Simulation summary

MgCd3TeSe3 (Cm); HSE; calculated smallest valence-to-conduction band gap at the same k-point 1.685 eV
ordered chalcopyrite zinc tin phosphide, +2% biaxial strain in the (001) plane, other dimensions held; HSE; calculated smallest valence-to-conduction band gap at the same k-point 1.448 eV; median energy of optical transitions 4.869 eV; strain energy per atom 8.540 meV atom⁻¹; avg. in-plane stress (+ = tension) 3.040 GPa [measured: unstrained ZnSnP2 (I-42d): band gap 1.45 eV (298 K)]
monoclinic PWO (C2/c), on the lattice of CeWO4; r²SCAN; calculated smallest valence-to-conduction band gap at the same k-point 1.880 eV [measured: unstrained PbWO4 (scheelite, I41/a): band gap 3.9 eV]
rhombohedral KTO (R-3); WC; calculated smallest valence-to-conduction band gap at the same k-point 4.730 eV [measured: KTaO3 (Pm-3m): smallest direct gap 4.15 eV (295 K, spectroscopic ellipsometry)]
Cs3Ag2Br (P4/mmm); HSE; calculated smallest valence-to-conduction band gap at the same k-point 1.250 eV
perovskite cadmium metastannate; DD-r2SCANH; calculated smallest valence-to-conduction band gap at the same k-point 3.400 eV [measured: band gap 3.0 eV (powder)]
tetragonal cesium hexafluoroaluminate (I4/mmm); r2SCAN0; calculated smallest valence-to-conduction band gap at the same k-point 8.976 eV
triclinic C14H12Cl6Si2 (P-1), +1% biaxial strain in the (001) plane; B3LYP; calculated smallest valence-to-conduction band gap at the same k-point 5.634 eV